[HSE06+BSE] monoclinic SnF4 (C2/c, #15): refractive index at 589 nm including excitonic effects = 1.683
[HSE06+BSE] orthorhombic CN (Pnnm, #58): refractive index at 589 nm including excitonic effects = 2.280; vs expt.: CN (Pbca): refractive index = 1.462 (film, at 670 nm, 100 K, two-laser interferometry)
[G0W0+BSE] monoclinic Ca2ZnO3 (Cc, #9): refractive index at 589 nm including excitonic effects = 1.862
[HSE06+BSE] trigonal Lu3YO6 (P3m1, #156): refractive index at 589 nm including excitonic effects = 2.142